DFT results

Crystal; Symmetry; Case; Functional; Result; expt.
Li2EuNbO2N2; Fmm2; -; r2SCAN; maximum on-site magnetic moment 6.07 μB; -
SrSnGeSe4; Ama2; -; r2SCAN+rVV10; "density 5.12 g/cm³; cohesive energy 3.83 eV atom⁻¹"; -
ordered Ba0.5Sr0.5Hf0.5Ti0.5O3; Pmmm; -; PBEsol+U; atomic volume 13.2 Å^3/atom; -
HfSSe; P-3m1; atomically thin sheet, thickness of 3 layers; SevenNet-l3i5+D3(BJ) (machine-learned potential); cleavage energy 0.43 J/m2; -
CaBiAlO4; I4mm; -; r2SCAN; "density 6.86 g/cm³; E_hull (compound itself excluded from the hull) 70 meV/atom; cohesive energy 5.29 eV atom⁻¹"; -
high quartz (silicon(IV) oxide); -; -; SCAN; calculated smallest valence-to-conduction band gap at the same k-point 6.457 eV; SiO2 (P42/mnm): optical gap = 8.75 eV (single crystal, 290 K, optical absorption threshold)
ottemannite ditin trisulfide; Pnma; temperature: 300; self-consistent phonons (a learned potential corrected by r2SCAN+rVV10, on DFT's structure as the potential relaxed it when warm); "static ω_min in the supercell (SCPH, r2SCAN-corrected ML potential, T = 300 K) 22 1/cm; static frequency of the softest cell-doubling mode at 300 K (SCPH, r2SCAN-corrected potential) 22 1/cm; static SCPH frequency of the lowest zone-center optical mode at 300 K using an r2SCAN-corrected MLIP 32 1/cm; degree of anharmonicity at 300 K (SCPH, machine-learned potential corrected to r2SCAN+rVV10) 0.23; V(300 K) from SCPH with an ML potential corrected to r²SCAN 23.99 Å^3/atom; vibrational free energy at 300 K from SCPH with an r2SCAN-corrected potential -19.5 meV/atom"; volume = 23.28 Å³/atom (diffraction)
KFeSe2; C2/c; -; r2SCAN+rVV10; "hole effective mass in the heaviest direction 5.05 m_e; splitting between the top two valence bands at the VBM 0.48 eV; smallest vertical gap to the next band up among states near the conduction band edge 0.02 eV; minimum splitting between the top two valence bands near the VBM 0.29 eV"; -
K4SmZn3; P-3m1; -; r2SCAN; formation energy per atom -0.15 eV atom⁻¹; -
KYP2O6; P-31c; -; HSE06; calculated minimum direct band gap 6.51 eV; -
Cu4B12S7; I212121; -; r2SCANh; calculated energy band gap 1.88 eV; -
ThMnNiSi2; P42/mmc; -; r2SCAN; atomic volume 16.6 Å^3/atom; -